Calculations on orthorhombic Co5RuW2 (Amm2, orthorhombic) (-1.5% uniaxial strain parallel to [010]) with r²SCAN yield a lattice constant a of 4.124 Å, a lattice constant b of 5.067 Å, a lattice constant c of 8.954 Å, a density of 13.55 g/cm³, a mean distance to the nearest neighbour of 2.489 Å and a shortest distance from W to its first shell of neighbours of 2.503 Å. With GGA-PBEsol, we obtain for monoclinic BrCsF2Sn (Cm, monoclinic) (-1.5% uniaxial strain parallel to [010]) a lattice constant a of 7.035 Å, a lattice constant b of 7.025 Å, a lattice constant c of 6.047 Å, a density of 4.170 g/cm³, a mean distance to the nearest neighbour of 2.411 Å and a shortest distance from Sn to its first shell of neighbours of 2.062 Å. Calculations on monoclinic Ca2O7V2 (C2/m, monoclinic) with r²SCAN yield a lattice constant a of 7.221 Å, a lattice constant b of 9.258 Å, a lattice constant c of 4.951 Å, a density of 3.019 g/cm³, a mean distance to the nearest neighbour of 1.815 Å and a β of the conventional cell of 102.3 °. Calculations on tetragonal ordered In0.8Ga0.2P0.8As0.2 (I-4m2, tetragonal) with HSE yield a lattice constant a of 4.132 Å, a lattice constant c of 29.40 Å, a density of 4.816 g/cm³, a mean distance to the nearest neighbour of 2.518 Å, a shortest distance from In to its first shell of neighbours of 2.548 Å and a longest distance from In to its first shell of neighbours of 2.608 Å. Calculations on orthorhombic ordered Cd0.25Hg0.75S0.25Te0.75 (Amm2, orthorhombic) (-1% isotropic strain within the (001) plane) with r²SCAN yield a lattice constant a of 4.483 Å, a lattice constant b of 8.985 Å, a lattice constant c of 13.01 Å, a density of 7.156 g/cm³, a mean distance to the nearest neighbour of 2.706 Å and a shortest distance from S to its first shell of neighbours of 2.625 Å. Calculations on tetragonal Ge2Na2Se6Zn (I4/mcm, tetragonal) with r2SCAN+D3 yield a lattice constant a of 7.730 Å and a lattice constant c of 18.708 Å. Experiment gives it a = 7.757, c = 18.734 Å (293 K, diffraction). Calculations on tetragonal Co3Ir2 (I4/mmm, tetragonal) with GGA-PBEsol yield a lattice constant a of 2.635 Å, a lattice constant c of 17.29 Å, a density of 15.53 g/cm³, a mean distance to the nearest neighbour of 2.495 Å and a shortest distance between two atoms of 2.435 Å. Calculations on tetragonal Ba2CuO6Os (I4/m, tetragonal) (-4.5% isotropic strain within the (001) plane) with GGA-PBEsol yield a lattice constant a of 5.334 Å, a lattice constant c of 9.195 Å, a density of 7.928 g/cm³, a mean distance to the nearest neighbour of 2.068 Å, a shortest distance from O to its first shell of neighbours of 1.895 Å and a longest distance from O to its first shell of neighbours of 1.947 Å. Calculations on tetragonal Fe6NiPt (I4/mmm, tetragonal) with GGA-PBEsol yield a lattice constant a of 5.087 Å, a lattice constant c of 7.269 Å, a density of 10.39 g/cm³ and a mean distance to the nearest neighbour of 2.544 Å. Calculations on Ti2AlN (P63/mmc) with vdW-DF3-opt2 yield a lattice constant a of 2.977 Å and a lattice constant c of 13.562 Å. As measured, it has a = 2.989, c = 13.614 Å (H phase, 298 K). With r²SCAN, we obtain for Ga_Zn in monoclinic In3La2Zn2 (P21/m, monoclinic) (1 out of 8) a lattice constant a of 4.746 Å, a lattice constant b of 7.429 Å, a lattice constant c of 10.47 Å, a mean distance from the doped site to its 5 nearest neighbours of 2.837 Å and a change in volume per atom of 0.117 %. With HSE, we obtain for rhombohedral ordered Mg0.5Hg0.5O (R-3m, rhombohedral) (external pressure of 16 GPa) a lattice constant a of 3.040 Å, a lattice constant c of 17.81 Å, a density of 8.979 g/cm³, a mean distance to the nearest neighbour of 1.970 Å and a change in volume of -11.97 %. Calculations on Co_Fe in rhombohedral FeO6Sn2Zn (R3, rhombohedral) (1 out of 4) with r²SCAN (remark: doubtful: the cells may differ in a second way, such as a distortion that only some of them made, so their differences needn't come from the stated change) yield a lattice constant a of 5.317 Å, a lattice constant c of 14.08 Å and a change in volume per atom of -0.346 %. Calculations on Be_Se (site 1 of 2) in rhombohedral InSe (1 out of 14) with r2SCAN+D3(BJ) yield a lattice constant a of 4.043 Å, a lattice constant c of 25.08 Å, a mean distance from the doped site to its 3 nearest neighbours of 2.449 Å and a change in volume per atom of -0.258 %. Calculations on NbSeSH (R3m) (-4.5% uniaxial strain along [11-20]) with HSE06+D3 yield a lattice constant a of 3.338 Å, a lattice constant c of 19.47 Å, a density of 5.604 g/cm³, a mean distance to the nearest neighbour of 2.188 Å, a shortest distance from S to its first shell of neighbours of 2.466 Å and a longest distance from S to its first shell of neighbours of 2.597 Å. With GGA-PBEsol, we obtain for tetragonal S2Ti (I41/amd, tetragonal) a lattice constant a of 6.814 Å and a lattice constant c of 9.569 Å. With r²SCAN, we obtain for tetragonal NbO4Sr2 (I4/mmm, tetragonal) a lattice constant a of 4.021 Å, a lattice constant c of 12.64 Å, a density of 5.398 g/cm³ and a mean distance to the nearest neighbour of 2.142 Å. Calculations on C_N (site 5 of 8) in trigonal CrMo5N8W2 (P3m1, trigonal) (12.5% C doping) with r²SCAN yield a lattice constant a of 2.833 Å, a lattice constant c of 22.62 Å, a mean distance from the doped site to its 6 nearest neighbours of 2.156 Å and a change in volume per atom of 0.457 %. With r²SCAN, we obtain for tetragonal AgAuCo4Zr6 (I4/mmm, tetragonal) (+0.5% uniaxial strain parallel to [001]) a lattice constant a of 4.455 Å, a lattice constant c of 20.76 Å, a density of 8.768 g/cm³, a mean distance to the nearest neighbour of 2.754 Å, a shortest distance from Zr to its first shell of neighbours of 2.686 Å and a longest distance from Zr to its first shell of neighbours of 3.158 Å. Calculations on PtCu2Al (P4/mmm) with r²SCAN yield a lattice constant a of 3.674 Å, a lattice constant c of 3.847 Å, a density of 11.17 g/cm³ and a mean distance to the nearest neighbour of 2.598 Å. Calculations on monoclinic ordered MoS0.5Se0.5Te (Cm, monoclinic) with HSE06+D3 yield a lattice constant a of 13.73 Å, a lattice constant b of 3.341 Å, a lattice constant c of 5.739 Å, a density of 7.051 g/cm³, a mean distance to the nearest neighbour of 2.505 Å and a β of the conventional cell of 93.23 °. Calculations on I substituting for Se (site 2 of 4) in Pb7Se4Te3 (Cm) (1 in 12) with GGA-PBEsol yield a lattice constant a of 7.710 Å, a lattice constant b of 4.428 Å, a lattice constant c of 25.49 Å, a mean distance from the doped site to its 6 nearest neighbours of 3.324 Å and a change in volume per atom of 1.448 %. Calculations on orthorhombic In2Ni5 (Cccm, orthorhombic) (+1.5% isotropic strain within the (001) plane) with r²SCAN yield a lattice constant a of 6.372 Å, a lattice constant b of 11.35 Å, a lattice constant c of 5.222 Å, a density of 9.201 g/cm³, a mean distance to the nearest neighbour of 2.490 Å and a shortest distance from In to its first shell of neighbours of 2.618 Å. With r²SCAN, we obtain for InGaAl2P4 (P-42m) (+0.8% uniaxial strain along [001]) a lattice constant a of 5.565 Å, a lattice constant c of 5.599 Å, a density of 3.470 g/cm³, a mean distance to the nearest neighbour of 2.398 Å, a shortest distance from In to its first shell of neighbours of 2.518 Å and a longest distance from In to its first shell of neighbours of 2.518 Å. Calculations on monoclinic N2Se2Sr5 (C2/m, monoclinic) (-3% isotropic strain within the (001) plane) with HSE yield a lattice constant a of 13.80 Å, a lattice constant b of 4.882 Å, a lattice constant c of 8.127 Å, a density of 4.519 g/cm³, a mean distance to the nearest neighbour of 2.644 Å and a shortest distance from Se to its first shell of neighbours of 2.996 Å. With r²SCAN, we obtain for hexagonal Ge2SiTi3W3 (P-62m, hexagonal) a lattice constant a of 6.993 Å, a lattice constant c of 3.271 Å, a density of 10.41 g/cm³ and a mean distance to the nearest neighbour of 2.562 Å. With GGA-PBEsol, we obtain for tetragonal ordered MnAu5Al0.5In0.5 (I4/mmm, tetragonal) (ferromagnetic configuration) a lattice constant a of 5.763 Å, a lattice constant c of 15.25 Å, a density of 14.56 g/cm³ and a mean distance to the nearest neighbour of 2.741 Å. With rev-vdW-DF2, we obtain for CeB4 (P4/mbm) a lattice constant a of 7.163 Å and a lattice constant c of 4.067 Å. Measurements on it find a = 7.205, c = 4.091 Å (tetragonal). Calculations on MgO (Fm-3m) with r2SCAN+D3 yield a lattice constant a of 4.184 Å. Experiment gives it a = 4.211 Å (rock salt). Calculations on orthorhombic CdHg2Se6Zn3 (Pmm2, orthorhombic) with HSE yield a lattice constant a of 4.176 Å, a lattice constant b of 4.178 Å, a lattice constant c of 17.95 Å, a density of 6.276 g/cm³ and a mean distance to the nearest neighbour of 2.541 Å. With r2SCANh, we obtain for orthorhombic B6Na3O13V (P212121, orthorhombic) a lattice constant a of 7.643 Å, a lattice constant b of 10.162 Å and a lattice constant c of 12.441 Å. In experiments on B6Na3O13V (P212121), a = 7.736, b = 10.188, c = 12.57 Å (273 K, diffraction, on the paper's own axes). With r2SCAN+D3(BJ), we obtain for C5H13N3O3 (P-1) (-1% biaxial strain in the (001) plane) a lattice constant a of 6.352 Å, a lattice constant b of 6.611 Å, a lattice constant c of 10.41 Å, a density of 1.317 g/cm³, a mean distance to the nearest neighbour of 1.109 Å and a shortest distance from C to its first shell of neighbours of 1.088 Å. In experiments on C5H13N3O3 (P-1), a = 6.439, b = 6.765, c = 10.527 Å (single crystal, 120 K, single-crystal X-ray diffraction, on the paper's own axes).